DFT results

RbLaRu2O7 (P4/mmm, no. 123) was studied in r2SCAN, where its density ρ equals 5.67 g/cm³ and its cohesion energy equals 5.23 eV atom⁻¹.

Within PBEsol, Reuss's bound at 300 K, PrThB4C4 (P4/m, no. 83) is found to have a PBEsol Reuss bulk modulus KR at room temperature of 173 GPa.

Within PET-OMat-S (machine-learned potential), HgZnS2 (P63mc, no. 186) is found to have a lowest zone-center optical phonon frequency (negative if imaginary) of 25.54 cm-1, a lattice thermal conductivity (κxx + κyy + κzz)/3 at room temperature of 2.120 W/(m·K), a κph(300 K) perpendicular to the c axis of 2.261 W/(m·K), a c-axis component of the lattice thermal conductivity tensor at room temperature of 1.836 W/(m·K) and a Tr(κL)/3 at room temperature with zero isotopic mass variance of 2.145 W/(m·K).

RuNiSi2 (P4/mmm, no. 123) was studied in r2SCAN, where its N(E) within ~0.2 eV of EF equals 0.300 states/eV per atom and its mean carrier speed at the Fermi energy equals 5.063 10⁵ m/s.

Pr2NiMnO6 double perovskite was studied in r2SCAN (remark: 4f moments left out), where its largest local moment equals 2.64 Bohr magnetons, its saturation magnetisation μ_0M_s equals 0.51 T and its energy by which FM order is favored over the best competing order equals 27 meV per magnetic atom. In the lab, Pr2NiMnO6 (P21/c) shows a saturation moment per atom of 0.548 μB (polycrystal, 5 K, magnetisation to 5 T).

Li2PbOs2O7 (I4/mmm, no. 139) was studied in r2SCAN, where its largest local moment equals 1.02 Bohr magnetons, its saturation magnetisation μ_0M_s equals 0.00 T and its energy by which FM order is favored over the best competing order equals -288 meV per magnetic atom.

Li2TbGa (Fm-3m, no. 225) (temperature: 300, doping: 20) was studied in r2SCAN (remark: 4f levels left out), where its inertial (conductivity) effective mass at room temperature with 10²⁰ electrons/cm³ equals 0.28 m₀, its Fermi surface complexity factor at room temperature for an electron concentration of 10²⁰ cm⁻³ equals 10.4, its conductivity effective mass at a hole concentration of 10²⁰ cm⁻³ and 300 K equals 0.37 m₀ and its complexity factor Nv*K* at a hole doping level of 10²⁰ cm⁻³ and T = 300 K equals 3.3.

Within a learned potential, at 300 K with vibrations, on a structure that the potential relaxed and DFT didn't, ZrTiGe2 (Cmcm, no. 63) is found to have a finite-temperature volume V at room temperature (MLIP, vibrations included) of 18.28 Å^3/atom.

Within VASP (RPBE), the Os(0001) surface at a temperature of 25 °C and a pressure of 1000 Pa is found to have a min. ΔEex with the 2nd layer of 0.00 eV, an OH + H reaction barrier of 0.95 eV and a log₁₀ of the cleaning time t_clean in s of 10.8.

Within r2SCAN, Lu (P63/mmc, no. 194) is found to have a product of resistivity and electron mean free path in the ab plane of 15.37 10⁻¹⁶ Ω m² and a ρ × λ parallel to the c axis of 6.072 10⁻¹⁶ Ω m².

Within r2SCAN, ZrNb3 (P4/nmm) is found to have a density ρ of 7.94 g/cm³, a formation energy with respect to competing phases of 32 meV atom⁻¹, a cohesion energy of 6.21 eV atom⁻¹ and a density of states at the Fermi level of 1.50 per eV per atom.

Within r2SCAN, CsLuCd3Te5 (R3m, no. 160) is found to have an E_f of -0.95 eV atom⁻¹.

Sc2SeS (P4/mmm) was studied in SCAN, where its N(E) within ~0.4 eV of EF equals 0.510 states/eV per atom.

rutile MgF2 (P42/mnm) (+1% uniaxial strain along [001]) was studied in PBE+D3(BJ), where its volume equals 11.1 Å^3/atom. As measured, unstrained MgF2 (P42/mnm) has a volume of 10.73 Å³/atom (diffraction).

Rb2NiP2 (Cmcm, no. 63) was studied in PBE, where its density ρ equals 3.49 g/cm³, its formation energy with respect to competing phases equals -37 meV atom⁻¹ and its cohesion energy equals 3.11 eV atom⁻¹.

SbSeS (R3m, no. 160) was studied in PBEsol, where its density ρ equals 5.39 g/cm³ and its density of states at the Fermi level equals 0.43 per eV per atom.

Within r2SCAN, ZrMoTc2 (Fm-3m) is found to have an E_f of -0.26 eV atom⁻¹.

TiBr3 (P-1) was studied in r2SCAN+U+rVV10, where its density ρ equals 4.17 g/cm³. Experimentally, TiBr3 (phase not stated) has a density of 4.4 g/cm³.

Within r2SCAN, ScInN2 (P3m1, no. 156) is found to have a hole effective mass (harmonic mean over directions) of 0.560 m₀.

Within r2SCAN, ScPtGa2 (Cmcm, no. 63) is found to have a density ρ of 9.35 g/cm³, a cohesion energy of 4.80 eV atom⁻¹ and a density of states at the Fermi level of 0.35 per eV per atom.

Hg3GaAsSCl4 (P63mc, no. 186) was studied in r2SCAN+rVV10, where its density ρ equals 5.69 g/cm³, its formation energy with respect to competing phases equals -59 meV atom⁻¹ and its cohesion energy equals 2.50 eV atom⁻¹.

Within G₀W₀@r2SCAN, Rb3LaF6 (P21/c, no. 14) is found to have a lowest direct Eg^QP (G0W0 from r2SCAN) of 10.02 eV and a difference between the direct and fundamental band gaps (G0W0 from r2SCAN) of 0.00 eV.

Within an independent-particle absorption spectrum (r2SCAN, shifted to HSE06's gap), Sr3SnTe4 (I4/mmm, no. 139) (gap: HSE06, wavelength: 589, thickness: 500) is found to have a computed energy of the absorption threshold above the fundamental gap of 0.01 eV, a RI at 589 nm of 2.89 and an optical anisotropy Δn (589 nm) of 0.126.

Hf2Pd (I4/mmm, no. 139) (+1% biaxial strain in (001), no Poisson relaxation) was studied in SevenNet-0 (machine-learned potential) (remark: without LO-TO splitting), where its maximum zone-center phonon frequency (no LO-TO splitting) equals 148 cm-1.